With HSE06, we obtain for rhombohedral Bi3InTe6 (#160) a calculated band-gap energy of 0.5 eV. Calculations on triclinic C17H16OS (#2) with HSE06 yield a calculated band-gap energy of 4.4 eV. With HSE06, we obtain for rhombohedral Li3Cr3TiO8 (#166) a calculated band-gap energy of 4.0 eV. Calculations on rhombohedral CoNiGeSi3 (#160) with vdW-DF-C09 yield a calculated band-gap energy of 0.0 eV. With LDA, we obtain for wurtzite BeO (#186) (-0.75% biaxial strain in the (11-20) plane) a calculated band-gap energy of 7.8 eV. As measured, unstrained BeO (wurtzite, P63mc) has a band gap of 10.6 eV. With LC-ωPBE, we obtain for SiSn (F-43m) a calculated band-gap energy of 5.1 eV. Calculations on hexagonal EuAuSb (#194) with HSE06 yield a calculated band-gap energy of 0.0 eV. Experimentally, it has a band gap of 0 eV (metallic, no gap). With r2SCAN+rVV10, we obtain for monoclinic AsSe2 (#12) a calculated band-gap energy of 0.7 eV. With PBEsol, we obtain for tetragonal KPt3P (#99) a calculated band-gap energy of 0.0 eV. With r2SCAN, we obtain for trigonal K3Li2PdF9 (#164) a calculated band-gap energy of 2.0 eV. Calculations on monoclinic K2Pb2Se3 (#15) with HSE06 yield a calculated band-gap energy of 1.8 eV. With r2SCAN, we obtain for tetragonal Sc5Al2Bi (#140) a calculated band-gap energy of 0.0 eV. With vdW-DF3-opt2, we obtain for monoclinic TlSbSeS (#11) a calculated band-gap energy of 0.4 eV. Calculations on tetragonal Sc2InY2N5 (#107) with HSEsol yield a calculated band-gap energy of 1.2 eV. Calculations on tetragonal CaRhSi (#129) with SCAN yield a calculated band-gap energy of 0.0 eV. Calculations on monoclinic TeS2 (#5) with evGW0@PBEsol yield a calculated band-gap energy of 1.7 eV. With HSE06, we obtain for rhombohedral MnAuTe2 (#166) a calculated band-gap energy of 0.0 eV. With HSE06, we obtain for monoclinic Y2O3 (#11) a calculated band-gap energy of 4.3 eV. In experiments on Y2O3 (Ia-3), the band gap is 5.8 eV. Calculations on the (1 0 0) orthorhombic Cu2SiSe3 surface (#36) (11.5 Å film) with HISS yield a calculated band-gap energy of 2.5 eV. Calculations on alpha-AgAlO2 (+0.75% biaxial strain in the (10-10) plane) with HSE06 yield a calculated band-gap energy of 2.7 eV. Measurements on unstrained AgAlO2 (3-layer polytype, R-3m) find a band gap of 3.2 eV (powder, diffuse reflectance). With HSE06, we obtain for tetragonal TiP2S8 (#118) a calculated band-gap energy of 2.0 eV. With LDA+SOC, we obtain for rhombohedral ScKSe2 (#160) a calculated band-gap energy of 1.3 eV. With HSE06, we obtain for orthorhombic Rb2AgVSe4 (#70) a calculated band-gap energy of 2.0 eV. Calculations on CsBi3Se5 (Pnma) (on the r2SCAN+rVV10 structure) with LC-ωPBE yield a calculated band-gap energy of 5.4 eV.